compound & symmetry & case & theory & remark & result & observed \\
\hline
monoclinic CuAsO$_4$ & C2/m, No. 12 & at 300 K & r2SCAN+rVV10 & - & phonon thermal conductivity along the a axis 11 W/(m K); lattice thermal conductivity along [010] 100 W/(m K); lattice thermal conductivity κ$_l$ in the c direction 32 W/(m K) & - \\
orthorhombic GdF$_3$ & Pnma, No. 62 & at 300 K & DFT-r2SCAN & - & phonon thermal conductivity along the a axis 4.4 W/(m K); lattice thermal conductivity along [010] 4.5 W/(m K); lattice thermal conductivity κ$_l$ in the c direction 3.3 W/(m K) & - \\
Li3LaTe3 & R-3 & at 300 K & r2SCAN+rVV10 & - & phonon thermal conductivity along the a axis 2.5 W/(m K); lattice thermal conductivity along [010] 2.5 W/(m K); lattice thermal conductivity κ$_l$ in the c direction 3.1 W/(m K) & - \\
tetragonal ThNI & P4/nmm, No. 129 & at 600 K & r2SCAN+rVV10 & - & lattice thermal conductivity κ$_L$ 4.0 W/(m K); lattice thermal conductivity κ$_l$ in the absence of isotopic disorder 4.0 W/(m K); lattice contribution to the thermal conductivity with 100 nm grains 3.3 W/(m K); thermal diffusivity of the lattice 2.6 mm²/s; C$_V$ 1.53 MJ/(m³ K); anharmonic linewidth/frequency (heat-capacity-weighted, %) 1.9 & - \\
monoclinic CaBi$_2$O$_4$ & C2/m, No. 12 & at 600 K & r2SCAN+rVV10 & - & lattice thermal conductivity κ$_L$ 2.1 W/(m K); lattice thermal conductivity κ$_l$ in the absence of isotopic disorder 2.1 W/(m K); lattice contribution to the thermal conductivity with 100 nm grains 1.9 W/(m K); thermal diffusivity of the lattice 0.92 mm²/s; C$_V$ 2.34 MJ/(m³ K); anharmonic linewidth/frequency (heat-capacity-weighted, %) 7.4 & - \\
monoclinic Y$_2$Ti$_2$O$_7$ & C2/m, No. 12 & at 300 K & DFT-r2SCAN & - & lattice thermal conductivity κ$_L$ 3.6 W/(m K); lattice thermal conductivity κ$_l$ in the absence of isotopic disorder 3.7 W/(m K); lattice contribution to the thermal conductivity with 100 nm grains 2.8 W/(m K); thermal diffusivity of the lattice 1.7 mm²/s; C$_V$ 2.14 MJ/(m³ K) & Y2Ti2O7 (Fd-3m): thermal conductivity 2.8 W/(m K) (single crystal, 295 K) \\
monoclinic Ba$_2$GaAsO & P2$_1$/m, No. 11 & at 300 K & r2SCAN+rVV10 & - & phonon thermal conductivity along the a axis 1.4 W/(m K); lattice thermal conductivity along [010] 2.0 W/(m K); lattice thermal conductivity κ$_l$ in the c direction 1.3 W/(m K) & - \\
trigonal CaZn$_2$P$_2$ & P$\bar{3}$m1, No. 164 & at 600 K & DFT-r2SCAN & - & phonon thermal conductivity along the a axis 3.4 W/(m K); lattice thermal conductivity along [010] 3.4 W/(m K); lattice thermal conductivity κ$_l$ in the c direction 2.3 W/(m K) & - \\
ZB InAs & - & at 300 K & r2SCAN+rVV10 & - & lattice thermal conductivity κ$_L$ 27 W/(m K); lattice thermal conductivity κ$_l$ in the absence of isotopic disorder 27 W/(m K); lattice contribution to the thermal conductivity with 100 nm grains 8.2 W/(m K); thermal diffusivity of the lattice 19 mm²/s; C$_V$ 1.40 MJ/(m³ K); anharmonic linewidth/frequency (heat-capacity-weighted, %) 0.97 & thermal conductivity 27.3 W/(m K) (cubic, 300 K) \\
Ca2MnAlSe5 & Cmc21 & for T = 300 K & DFT-r2SCAN & metallic, and in good metals electrons carry most of the heat; the lattice part leaves out scattering by electrons, so may be too high & lattice thermal conductivity κ$_L$ 1.1 W/(m K); lattice thermal conductivity κ$_l$ in the absence of isotopic disorder 1.1 W/(m K); lattice contribution to the thermal conductivity with 100 nm grains 0.96 W/(m K); thermal diffusivity of the lattice 0.67 mm²/s; C$_V$ 1.63 MJ/(m³ K); anharmonic linewidth/frequency (heat-capacity-weighted, %) 3.8 & - \\
tetragonal Bi$_2$PdO$_4$ & P4/ncc, No. 130 & at 300 K & DFT-r2SCAN & - & phonon thermal conductivity along the a axis 4.9 W/(m K); lattice thermal conductivity along [010] 4.9 W/(m K); lattice thermal conductivity κ$_l$ in the c direction 5.7 W/(m K) & - \\
GdBi2O4Cl & P4/mmm & at 600 K & DFT-r2SCAN & - & lattice thermal conductivity κ$_L$ 3.0 W/(m K); lattice thermal conductivity κ$_l$ in the absence of isotopic disorder 3.0 W/(m K); lattice contribution to the thermal conductivity with 100 nm grains 2.6 W/(m K); thermal diffusivity of the lattice 1.3 mm²/s; C$_V$ 2.33 MJ/(m³ K); anharmonic linewidth/frequency (heat-capacity-weighted, %) 6.9 & - \\
AuInSe2 & P42/m & at 300 K & r2SCAN+rVV10 & - & phonon thermal conductivity along the a axis 0.66 W/(m K); lattice thermal conductivity along [010] 0.66 W/(m K); lattice thermal conductivity κ$_l$ in the c direction 1.9 W/(m K) & - \\
trigonal CuGaSe$_2$ & P3m1, No. 156 & at 300 K & DFT-r2SCAN & metallic, and in good metals electrons carry most of the heat; the lattice part leaves out scattering by electrons, so may be too high & phonon thermal conductivity along the a axis 5.4 W/(m K); lattice thermal conductivity along [010] 5.4 W/(m K); lattice thermal conductivity κ$_l$ in the c direction 3.8 W/(m K) & - \\
CuAu-ordered Ga$_{0.5}$Al$_{0.5}$N & - & at 300 K & DFT-r2SCAN & - & phonon thermal conductivity along the a axis 160 W/(m K); lattice thermal conductivity along [010] 160 W/(m K); lattice thermal conductivity κ$_l$ in the c direction 120 W/(m K) & - \\
monoclinic MgPSe$_2$S & C2/m, No. 12 & at 300 K & r2SCAN+rVV10 & - & phonon thermal conductivity along the a axis 7.9 W/(m K); lattice thermal conductivity along [010] 7.2 W/(m K); lattice thermal conductivity κ$_l$ in the c direction 1.9 W/(m K) & - \\
monoclinic Mn$_2$PtS$_6$ & C2/m, No. 12 & at 600 K & r2SCAN+rVV10 & - & lattice thermal conductivity κ$_L$ 15 W/(m K); lattice thermal conductivity κ$_l$ in the absence of isotopic disorder 16 W/(m K); lattice contribution to the thermal conductivity with 100 nm grains 9.5 W/(m K); thermal diffusivity of the lattice 7.4 mm²/s; C$_V$ 2.10 MJ/(m³ K); anharmonic linewidth/frequency (heat-capacity-weighted, %) 0.80 & - \\
tetragonal ZnNi$_2$O$_4$ & I4$_1$/a, No. 88 & at 300 K & r2SCAN+U & - & lattice thermal conductivity κ$_L$ 21 W/(m K); lattice thermal conductivity κ$_l$ in the absence of isotopic disorder 22 W/(m K); lattice contribution to the thermal conductivity with 100 nm grains 11 W/(m K); thermal diffusivity of the lattice 6.8 mm²/s; C$_V$ 3.15 MJ/(m³ K); anharmonic linewidth/frequency (heat-capacity-weighted, %) 1.0 & - \\
Ca2TaWO6 & P21/c & at 600 K & r2SCAN+U & - & phonon thermal conductivity along the a axis 3.2 W/(m K); lattice thermal conductivity along [010] 3.2 W/(m K); lattice thermal conductivity κ$_l$ in the c direction 3.2 W/(m K) & - \\
MnSiO3 & P21/c & at 600 K & r2SCAN+U & - & phonon thermal conductivity along the a axis 2.1 W/(m K); lattice thermal conductivity along [010] 1.7 W/(m K); lattice thermal conductivity κ$_l$ in the c direction 3.5 W/(m K) & - \\
GaPSe3S & P1 & at 300 K & r2SCAN+rVV10 & - & phonon thermal conductivity along the a axis 3.8 W/(m K); lattice thermal conductivity along [010] 3.8 W/(m K); lattice thermal conductivity κ$_l$ in the c direction 4.7 W/(m K) & - \\
orthorhombic La$_2$O$_2$(O$_2$) & Immm, No. 71 & at 300 K & DFT-r2SCAN & - & phonon thermal conductivity along the a axis 11 W/(m K); lattice thermal conductivity along [010] 9.8 W/(m K); lattice thermal conductivity κ$_l$ in the c direction 5.2 W/(m K) & - \\
CuSeO4 & Pnma & at 600 K & DFT-r2SCAN & - & lattice thermal conductivity κ$_L$ 1.5 W/(m K); lattice thermal conductivity κ$_l$ in the absence of isotopic disorder 1.5 W/(m K); lattice contribution to the thermal conductivity with 100 nm grains 1.4 W/(m K); thermal diffusivity of the lattice 0.49 mm²/s; C$_V$ 3.04 MJ/(m³ K); anharmonic linewidth/frequency (heat-capacity-weighted, %) 7.5 & - \\
GaCr(BO3)2 & R-3 & at 600 K & r2SCAN+U & - & phonon thermal conductivity along the a axis 11 W/(m K); lattice thermal conductivity along [010] 11 W/(m K); lattice thermal conductivity κ$_l$ in the c direction 10 W/(m K) & - \\